Calculated properties

1. SrMgAg2Ga2 in P-3m1: DFT (PBEsol) formation energy -0.34 eV per atom
2. HfCuPtPd in Pmmm, #47: DFT (PBEsol) formation energy -0.62 eV per atom
3. SnCdSeTe in P63mc, #186: HSE06 hybrid DFT (remark: doubtful: it includes the strain energy of another functional's geometry) formation energy -0.36 eV per atom
4. TiV2O4 in Pnma, #62: r²SCAN+U formation energy -2.62 eV per atom
5. Mg2MnCl6 in C2/m, #12, spins ferromagnetic: rev-vdW-DF2 formation energy -1.77 eV per atom
6. RbLaCu2As2 in P-3m1, #164: r2SCAN meta-GGA formation energy -0.81 eV per atom
7. C26H16S2 in P2/c: DFT-LDA (remark: doubtful: it includes the strain energy of another functional's geometry) formation energy 0.03 eV per atom
8. YScNb2O8 in I-4, #82: DFT (PBEsol) formation energy -3.22 eV per atom
9. NdYO2(O2) in Cm, #8: r2SCAN meta-GGA formation energy -3.14 eV per atom
10. TiPtSi in F-43m, #216: r2SCAN meta-GGA formation energy -1.06 eV per atom
11. C11H16O5 in P-1, #2: r²SCAN+rVV10 formation energy -0.44 eV per atom
12. Pb4S2SeTe in P4mm, #99: DFT (PBEsol) formation energy -0.47 eV per atom
13. YSBr in Pmmn: r²SCAN+rVV10 formation energy -2.30 eV per atom
14. NiRh2ZnC in P4/mmm, #123: r2SCAN meta-GGA formation energy -0.12 eV per atom
15. HfZrInC in P-6m2, #187: r2SCAN meta-GGA formation energy -0.83 eV per atom
16. ScZr3N in Pm-3m, #221: r²SCAN+rVV10 formation energy -0.83 eV per atom
17. InGaSSe2 in P3m1, #156: HSE06 hybrid DFT (remark: doubtful: it includes the strain energy of another functional's geometry) formation energy -0.52 eV per atom
18. zircon-type lutetium(III) phosphate in I41/amd, #141: r2SCAN meta-GGA formation energy -3.26 eV per atom [expt.: formation enthalpy -1956 kJ/mol (powder, 298.15 K, oxide-melt solution calorimetry)]
19. Ag2SiO3 in P212121: r2SCAN meta-GGA formation energy -1.58 eV per atom
20. CuAu6Sb in P4/mmm, #123: r2SCAN meta-GGA formation energy 0.06 eV per atom
21. Mg6IrAg5 in Immm, #71: r2SCAN meta-GGA formation energy -0.24 eV per atom
22. Rb4HfTe4 in I-42m, #121: DFT-LDA (remark: doubtful: it includes the strain energy of another functional's geometry) formation energy -0.86 eV per atom
23. HfZr3N2 in P-3m1, #164: r2SCAN meta-GGA formation energy -1.35 eV per atom
24. Ca3Ga2Sn2 in Immm, #71: r2SCAN meta-GGA formation energy -0.68 eV per atom